Computed values

According to GGA-PBE, MoTe₄Br in P1̄ (remark: doubtful) has a hole effective mass (harmonic mean over directions) of 0.898 m_e.
At the r2SCAN+rVV10 level, NaBiSe2 in I41/amd shows a lowest optical phonon frequency of -69 cm^-1 and a maximum zone-center phonon frequency with LO-TO splitting of 196 cm^-1.
In experiments on PdF2 (phase not stated), the cohesive energy is 3.46 eV per atom (heats of formation). In experiments on PdF2 (tetragonal, P42/mnm), the density is 5.8 g/cm³. According to r²SCAN, pyrite-type palladium difluoride has a mass density of 6.33 g/cc, a formation energy with respect to competing phases of -95 meV/atom and a cohesive energy Ec of 3.37 eV per atom.
At the GGA-PBEsol level, Li4Zn4As3P in P-43m shows a mass density of 4.568 g/cc, an average nearest-neighbor distance of 2.501 Å, a lattice parameter along the a axis of 5.830 Å, an average distance from P to its 8 nearest neighbors of 2.491 Å and an average distance from As to its 8 nearest neighbors of 2.535 Å.
According to r²SCAN, ZrC₂ in P6/mmm has a mass density of 6.479 g/cc, an average nearest-neighbor distance of 2.068 Å, a lattice parameter along the a axis of 3.224 Å, a c lattice constant of 3.281 Å and a mean C-site bond distance (CN = 3) of 1.861 Å.
According to GGA-PBE, lithium orthotellurate in R3̄ has a mass density of 3.33 g/cc, a formation energy with respect to competing phases of 58 meV/atom and a cohesive energy Ec of 4.11 eV per atom.
At the r²SCAN level, SrPt2As2 in P21/c shows a mass density of 10.41 g/cc, a cohesive energy Ec of 4.63 eV per atom and a density of states at the Fermi energy of 0.56 per eV per atom.
In the lab, Pd (Fm-3m) at ambient pressure shows a volume of 14.75 Å³/atom (diffraction). According to MEAM (force field), fcc palladium (at 2 GPa) has a volume per atom of 14.6 Å³ per atom.
According to r²SCAN, NaGdAg₆O₈ in Pm3̄ (remark: the magnetic order is undecided) has a largest atomic magnetic moment of 6.90 μ_B, a Js of 0.38 T, an abs(P(EF)) of 1 % and an E(lowest non-FM order) − E(FM) of 0.0 meV per magnetic atom.
At the GGA-PBE level, CsCl-type RuSi in Pm-3m (-1.5% uniaxial strain along [110]) (remark: without LO-TO splitting) shows a highest Γ-point phonon frequency of 254 cm^-1.
According to optB88-vdW, Sr₃CaZn₂N₄ in Amm2 (remark: doubtful: it includes the strain energy of another functional's geometry) has a mixing enthalpy with respect to I4/mmm Ca₂ZnN₂ and I4/mmm Sr₂ZnN₂ of 21.00 meV/atom.
At the GGA-PBEsol level, Sc3Sb in Pm-3m shows a mass density of 4.90 g/cc and a density of states at the Fermi energy of 1.19 per eV per atom.
According to GGA-PBEsol, MoWAl₆ in P4/mmm has an average DOS within approximately ±0.2 eV of the Fermi level of 0.754 states/eV per atom.
At the r²SCAN level, Hf4H7 in P-42m (no spin) shows a bulk modulus K of 152 GPa.
At the r²SCAN level, YZr₃C₃N in P4/mmm shows a volume per atom of 13.5 Å³ per atom.
At the HSE level, a 2D form of Ge₃S₂Se₃Te shows a computed band gap Eg of 0.00 eV.
At the r²SCAN level, ScMgSi in Pnma shows a mass density of 2.83 g/cc, a formation energy with respect to competing phases of 81 meV/atom, a cohesive energy Ec of 3.98 eV per atom and a density of states at the Fermi energy of 0.54 per eV per atom.
At the r²SCAN level, Sr₂MgSi₂ in P4/mbm shows a total magnetic moment per atom of 0.12 μB/atom.
According to phonons alone in PBEsol, at 300 K, NaMgIn₂ in P4/mmm has an electron mean free path at room temperature of 13.0 nm.
According to LDA, GeSiC₂ in P4̄m2 has a min. optical phonon freq. at Γ (imag. as negative) of 285.8 cm^-1.
At the VASP (PBEsol with hybrid band edges) level, Ge grown at 650 °C and doped with Ga to 10^20 cm⁻³ shows a log₁₀(p/cm⁻³) of 20.00 and a decimal logarithm of the compensation charge density in cm⁻³ of 12.17.
At the LDA level, NaYRuH₆ in F4̄3m shows an enthalpy of formation of -0.66 eV per atom.
At the r2SCAN+rVV10 with independent particles and HSE06's gap, where absorption reaches 1 per μm level, zinc indium telluride in I4̄ shows an E(α = 1 μm⁻¹) of 1.79 eV.
According to r²SCAN, LaPd₂Bi₂ in P4/nmm has an enthalpy of formation of -0.71 eV per atom.
According to GGA-PBEsol, AuPdIn in F-43m has a computed band gap Eg of 0.00 eV.
According to r²SCAN, Ti₃V₃BP₂ in P6̄2m has a bulk modulus K of 188 GPa.
In experiments on ZrNiSn (F-43m), the volume is 18.91 Å³/atom (diffraction). According to GGA-PBE, zirconium nickel stannide half-Heusler has a volume per atom of 19.4 Å³ per atom.
According to r2SCAN+rVV10, RuTcI6 in R3 has a mass density of 5.99 g/cc, a formation energy with respect to competing phases of -9 meV/atom and a cohesive energy Ec of 2.95 eV per atom.
According to r2SCAN+D4, ZrPI in Pmmn has an average electron effective mass of 0.76 m_e.
According to spin-polarised G₀W₀@r2SCAN (with PBE+U's spin-orbit coupling added), wurtzite manganese monoxide (start: r²SCAN) has a QP gap Eg (G0W0/r2SCAN, with spin-orbit interaction) of 1.58 eV, an exchange splitting of the conduction band edge from G0W0 on top of r2SCAN including spin-orbit coupling of 0.00 eV and a position of the lowest empty d state relative to the CBM from r²SCAN-based G₀W₀ with spin-orbit coupling of 3.06 eV.
As measured, unstrained BaS (rock salt, Fm-3m) has a band gap of 3.78 eV (indirect). According to GLLB-SC, rock-salt barium sulphide in Fm3̄m (-0.75% biaxial strain in the (111) plane) has a computed band gap Eg of 4.50 eV.
According to r²SCAN, Hf₅Pt₃C in P6₃/mcm has a volume per atom of 17.2 Å³ per atom.